{"compound": "zinc-blende GaP", "space_group": "F-43m, #216", "method": "optB88-vdW", "volume [A^3/atom]": 21, "experiment": "volume = 20.24 Å³/atom (diffraction)"}
{"compound": "ordered AuIn0.5Ga1.5", "space_group": "P-1, #2", "method": "r²SCAN", "volume [A^3/atom]": 19}
{"compound": "Cu2PdFe", "space_group": "P4mm, #99", "system": "-2% uniaxial strain along [100]", "method": "MACE-MPA-0 (machine-learned potential)", "volume [A^3/atom]": 13}
{"compound": "BaAuZn2Si", "space_group": "I4mm", "method": "GGA-PBEsol", "volume [A^3/atom]": 21}
{"compound": "GaMo2B2", "space_group": "Pmmn, #59", "method": "GGA-PBEsol", "volume [A^3/atom]": 11}
{"compound": "Mn4V2GeSi", "space_group": "P4/mmm, #123", "system": "P4/mmm order with 100% unlike pairs", "method": "r²SCAN", "remark": "doubtful", "volume [A^3/atom]": 11}
{"compound": "Mg3Hg3Se4Te2", "space_group": "P3m1", "system": "at 2 GPa", "method": "SG4", "volume [A^3/atom]": 28}
{"compound": "AgCa", "space_group": "Cmcm, #63", "method": "r²SCAN", "volume [A^3/atom]": 27, "experiment": "volume = 27.22 Å³/atom (diffraction)"}
{"compound": "NaNO3", "space_group": "R32", "method": "HSE", "volume [A^3/atom]": 13, "experiment": "NaNO3 (R-3c): volume = 12.48 Å³/atom (293 K, diffraction)"}
{"compound": "Sr2RbCsAs2", "space_group": "P4mm, #99", "method": "LC-ωPBE", "volume [A^3/atom]": 40}
{"compound": "Te2SO7", "space_group": "Pmn21, #31", "method": "r²SCAN+rVV10", "volume [A^3/atom]": 14, "experiment": "volume = 14.33 Å³/atom (diffraction)"}
{"compound": "WO3", "space_group": "Im-3, #204", "method": "PET-OMAD-S (machine-learned potential)", "volume [A^3/atom]": 13, "experiment": "WO3 (P21/c): volume = 13.22 Å³/atom (diffraction)"}
{"compound": "W3NbS2Se6", "space_group": "P-6m2, #187", "method": "rev-vdW-DF2", "volume [A^3/atom]": 20}
{"compound": "Cu3Ge", "space_group": "Pm-3m, #221", "method": "r²SCAN+SOC", "volume [A^3/atom]": 12}
{"compound": "rhombohedral perovskite NbKO3", "method": "SCAN", "volume [A^3/atom]": 13, "experiment": "NbKO3 (P4mm): volume = 12.98 Å³/atom (diffraction)"}
{"compound": "SnCu2MgS4", "space_group": "P-42m, #111", "method": "LDA", "volume [A^3/atom]": 20}
{"compound": "YbGdSe3", "space_group": "Cmcm, #63", "method": "r²SCAN+rVV10", "volume [A^3/atom]": 25}
{"compound": "Ru2LaGeP", "space_group": "I4mm, #107", "method": "HSE", "volume [A^3/atom]": 18}
{"compound": "Ni4Ca5", "space_group": "C2/m, #12", "method": "r²SCAN", "volume [A^3/atom]": 23}
{"compound": "YVB4", "space_group": "Pbam", "method": "r²SCAN", "volume [A^3/atom]": 10}
{"compound": "Ca2CoAlO5", "space_group": "P21/c", "method": "r²SCAN+U", "volume [A^3/atom]": 12}
{"compound": "Sc15Zn8YO32", "space_group": "R-3m, #166", "method": "HSE", "volume [A^3/atom]": 12}
{"compound": "InAgI4", "space_group": "I-4, #82", "system": "at 3 GPa", "method": "PET-MAD-S 1.6 (machine-learned potential)", "volume [A^3/atom]": 35}
{"compound": "cinnabar-type HgTe", "method": "r²SCAN+rVV10", "volume [A^3/atom]": 31, "experiment": "HgTe (F-43m): volume = 33.70 Å³/atom (diffraction)"}